First-principles data

According to r2SCAN meta-GGA, monoclinic Bi4NiS7 (space group C2/m) has a formation energy from the elements of -0.4 eV per atom.
According to r2SCAN meta-GGA, C40 VGe2 (space group P6422) has an average interband contribution to Im(ε) in the 800–2500 nm range of 26.
At the HSE06 + spin-orbit coupling level, electrons in CdSb-type ZnAs shows a Seebeck coefficient S at T = 900 K and doping concentration 1e+18 cm⁻³ of -558 uV/K, a Seebeck coefficient S at T = 900 K and doping concentration 1e+19 cm⁻³ of -418 uV/K, a Seebeck coefficient S at T = 900 K and doping concentration 1e+20 cm⁻³ of -229 uV/K and a Seebeck coefficient S at T = 900 K and doping concentration 1e+21 cm⁻³ of -91 uV/K.
According to DFT-LDA, cubic PtPd6Ag (space group Fm-3m) has a density of states within about 0.2 eV of the Fermi energy of 1.542 states/eV per atom.
According to r2SCAN+rVV10, orthorhombic K3Hg8In3(012) surface (space group Immm) has an electron work function of 3.4 eV.
At the r2SCAN+rVV10 level, monoclinic Ca2Ag3Cl8 (space group C2/m) shows a me* along b of 1.7 m_e and an electron effective mass along an axis tilted 19 degrees from [101] of 32 m_e.
According to r2SCAN+rVV10, tetragonal Cs2SnIBrCl2 (space group I4mm) has a volume of 40 Å³ per atom.
According to r2SCAN meta-GGA, trigonal Ba3Pd2ScO9 (space group P-3m1) has a principal EFG component Vzz at the Sc site of 0.16 ×10²¹ V/m², an EFG asymmetry parameter η at the Sc site of 0.00, an abs(CQ) for Sc of 0.838 MHz and a highest zero-field quadrupole resonance frequency of the Sc nuclei of 0.179 MHz.
At the r2SCAN meta-GGA level, monoclinic Ag2Zn2Al (space group C2/c) shows a shortest Ag–Al bond length of 2.73 Å and a shortest Ag–Zn bond length of 2.74 Å.
According to HSE06 hybrid DFT, tetragonal UAsSe (space group P4/nmm) has a magnetic moment per atom of 0.9 Bohr magnetons per atom. As measured, it has a saturation moment per atom of 0.43 μB (4.2 K, spontaneous moment from easy-axis magnetisation).
At the r2SCAN meta-GGA level, MgHf4Se8 (space group C2/m) shows a D(EF) of 0.33 per eV per atom.
At the r2SCAN meta-GGA level, orthorhombic Mg3Ni2Cu (space group Cmmm) shows a stiffness coefficient c11 of 177 GPa, a stiffness coefficient c12 of 17.5 GPa, a stiffness coefficient c13 of 75.7 GPa, a stiffness coefficient c22 of 176 GPa, a stiffness coefficient c23 of 76.1 GPa and a stiffness coefficient c33 of 121 GPa.
At the r2SCAN meta-GGA level, EuB6 (space group Pm-3m) shows a principal EFG component Vzz at the B site of -1.16 ×10²¹ V/m², an EFG asymmetry parameter η at the B site of 0.00, an abs(CQ) for B of 1.13 MHz and a highest zero-field quadrupole resonance frequency of the B nuclei of 0.567 MHz.
At the r2SCAN meta-GGA level, rhombohedral CaAu9Bi2 (space group R-3m) shows a ρλ along the worst axis of 19.7 ×10⁻¹⁶ Ω m².
At the r2SCAN meta-GGA level, Sr2Ir2In (space group Immm) shows a D(EF) of 0.37 per eV per atom.
At the optPBE-vdW level, a neutral In-on-Co antisite in InCoTiS3 (space group P21/m) (36-atom cell) shows a density of states within about 0.4 eV of the Fermi energy of 0.384 states/eV per atom, a spin polarisation of the electronic states near the Fermi level of -29.79 %, a total spin magnetic moment of the cell of 6.662 μ_B and a largest atomic spin magnetic moment of 1.320 μ_B.
According to r2SCAN+U, orthorhombic LiMnVO4 (space group Cmcm) (remark: without LO-TO splitting) has a maximum zone-center phonon frequency (no LO-TO splitting) of 873 cm-1.
At the r2SCAN meta-GGA level, triclinic BeCdGeS3O (space group P1) (-1% isotropic strain within the (010) plane) shows an a of 5.197 Å, a length of lattice vector b of 5.573 Å, a unit cell dimension c of 5.724 Å, a ρ_calc of 3.922 g cm⁻³, a mean distance to the closest neighbouring atom of 1.943 Å and a d_min(Be–first shell) of 1.570 Å.
According to r2SCAN + spin-orbit coupling, holes in vacancy-ordered double perovskite Cs2TiCl6 has a Seebeck coefficient S at T = 300 K and doping concentration 1e+18 cm⁻³ of 742 uV/K, a Seebeck coefficient S at T = 300 K and doping concentration 1e+19 cm⁻³ of 544 uV/K, a Seebeck coefficient S at T = 300 K and doping concentration 1e+20 cm⁻³ of 347 uV/K and a Seebeck coefficient S at T = 300 K and doping concentration 1e+21 cm⁻³ of 158 uV/K.
At the PBE0 level, beta-BaCu2S2 shows a theoretical band-gap energy of 1.6 eV. As measured, BaCu2S2 (α, Pnma) has a band gap of 2.3 eV.
At the HSE06 hybrid DFT level, tetragonal Li2CdGeTe4 (space group I-42m) shows a theoretical lowest direct bandgap of 1.61 eV.
According to r2SCAN+rVV10, the Cu(110) [Fm-3m]/Pt2Si(101) [I4/mmm] interface has a W_sep of 3.38 J/m2, a shortest interatomic distance across the interface of 2.36 Å and a work function of Cu minus that of Pt2Si of -0.590 eV.
According to r2SCAN+rVV10 shifted to the HSE06 gap, hexagonal Rb6BiSb (space group P-6m2) has a refractive index at 589 nm (E ⊥ c) of 2.22 and a refractive index n in the crystallographic c direction at λ = 589 nm of 2.57.
According to r2SCAN+rVV10, trigonal CdGa2Br2Cl6 (space group P-3) has a principal EFG component Vzz at the Br site of 50.4 ×10²¹ V/m², an EFG asymmetry parameter η at the Br site of 0.00, an abs(CQ) for Br of 376 MHz, a highest zero-field quadrupole resonance frequency of the Br nuclei of 188 MHz, a principal EFG component Vzz at the Cl site of 16.9 ×10²¹ V/m² and an EFG asymmetry parameter η at the Cl site of 0.51.